Simulation summary

When C$_{18}$H$_{26}$Lu$_{2}$N$_{2}$O$_{20}$ (P$\bar{1}$, no. 2) is calculated with r2SCAN+rVV10, the bulk modulus is 18 GPa.
We ran r2SCAN on lutetium stannate (Fd$\bar{3}$m, no. 227) and found that its bulk modulus is 192 GPa.
We ran r2SCAN on Ca$_{2}$Si$_{6}$Sr (C2/m, no. 12) and found that its bulk modulus is 64 GPa.
We ran r2SCAN on CrHf$_{2}$Mo$_{3}$ (R$\bar{3}$m, no. 166) and found that its bulk modulus is 183 GPa.
We ran r2SCAN+rVV10 on Fr4Sr3CaBi4 (P-42m) and found that its bulk modulus is 16 GPa.
We ran r2SCAN on Al$_{2}$Pd$_{3}$Sr (P6/mmm, no. 191) and found that its bulk modulus is 108 GPa.
When Cl$_{6}$PdSr (R$\bar{3}$m, no. 166) is calculated with r2SCAN+rVV10, the bulk modulus is 23 GPa.
When rocksalt yttrium monoantimonide (Fm$\bar{3}$m, no. 225) is calculated with HSE06, the bulk modulus is 64 GPa. When it is measured, the bulk modulus is 66 GPa (NaCl type).
We ran r2SCAN on WC-type zirconium monosulfide and found that its bulk modulus is 147 GPa.
We ran PBEsol on Ba$_{3}$Li$_{2}$Zn (P4/mmm, no. 123) and found that its bulk modulus is 14 GPa.
We ran r2SCAN+rVV10 on FeCH$_{3}$PO$_{3}$·H$_{2}$O (P2$_{1}$, no. 4) and found that its bulk modulus is 24 GPa.
When HfTiAl (P63/mmc) is calculated with r2SCAN, the bulk modulus is 120 GPa.
When C$_{3}$H$_{9}$Al$_{3}$NO$_{14}$P$_{3}$ (Cc, no. 9) is calculated with r2SCAN+rVV10, the bulk modulus is 42 GPa.
We ran r2SCAN on MgNiBN (P4/nmm) and found that its bulk modulus is 169 GPa.
We ran r2SCAN+rVV10 on CsGe6Nb24Te24 (P2/m) and found that its bulk modulus is 30 GPa.
When MgMn$_{6}$O$_{12}$ (Cc, no. 9) is calculated with r2SCAN+U, the bulk modulus is 127 GPa.
When Al$_{3}$FeIr$_{2}$ (P4/mmm, no. 123) is calculated with r2SCAN, the bulk modulus is 234 GPa.
When As$_{6}$Ca$_{4}$Cu$_{8}$GeSi (I$\bar{4}$2m, no. 121) is calculated with MACE-MPA-0 (machine-learned potential), the bulk modulus is 77 GPa.
We ran r2SCAN+rVV10 on LaMg$_{3}$Sb$_{3}$ (R$\bar{3}$, no. 148) and found that its bulk modulus is 43 GPa.
When O$_{5}$Si$_{2}$Zn (C2/c, no. 15) is calculated with MACE-MPA-0 (machine-learned potential), the bulk modulus is 190 GPa.
When ZrCo5 (F-43m) is calculated with SevenNet-l3i5 (machine-learned potential), the bulk modulus is 189 GPa.
When NiO$_{2}$Zn (R$\bar{3}$m, no. 166) is calculated with r2SCAN+U, the bulk modulus is 202 GPa.
We ran r2SCAN on Mn6RuIr (P4/m) and found that its bulk modulus is 132 GPa.
We ran r2SCAN on Pb3Y2Si3O12 (P63/m) and found that its bulk modulus is 80 GPa.
When AlGd$_{3}$O (Pm$\bar{3}$m, no. 221) is calculated with r2SCAN, the bulk modulus is 85 GPa.
We ran PET-MAD-S 1.6+D3(BJ) (machine-learned potential) on MgLaCuP2 (P3m1) and found that its bulk modulus is 79 GPa.
We ran r2SCAN on AlFe$_{2}$Sm (Pmma, no. 51) and found that its bulk modulus is 86 GPa.
When bütschliite C$_{2}$CaK$_{2}$O$_{6}$ is calculated with PBE0, Reuss's bound, as under hydrostatic pressure, the bulk modulus is 41 GPa. In experiments on C2CaK2O6 (R-3m), the bulk modulus is 46.9 GPa (single crystal, 295 K, single-crystal and powder synchrotron XRD in a diamond anvil cell).
When MgZrBi (P4/nmm) is calculated with r2SCAN+rVV10, the bulk modulus is 69 GPa.
We ran r2SCAN+rVV10 on AsSe$_{4}$Sn (C2/m, no. 12) and found that its bulk modulus is 32 GPa.
When Ru$_{4}$Ti$_{5}$V (P4/mmm, no. 123) is calculated with r2SCAN, the bulk modulus is 195 GPa.
We ran r2SCAN on Pd15ZnBi4 (P4/mmm) and found that its bulk modulus is 146 GPa.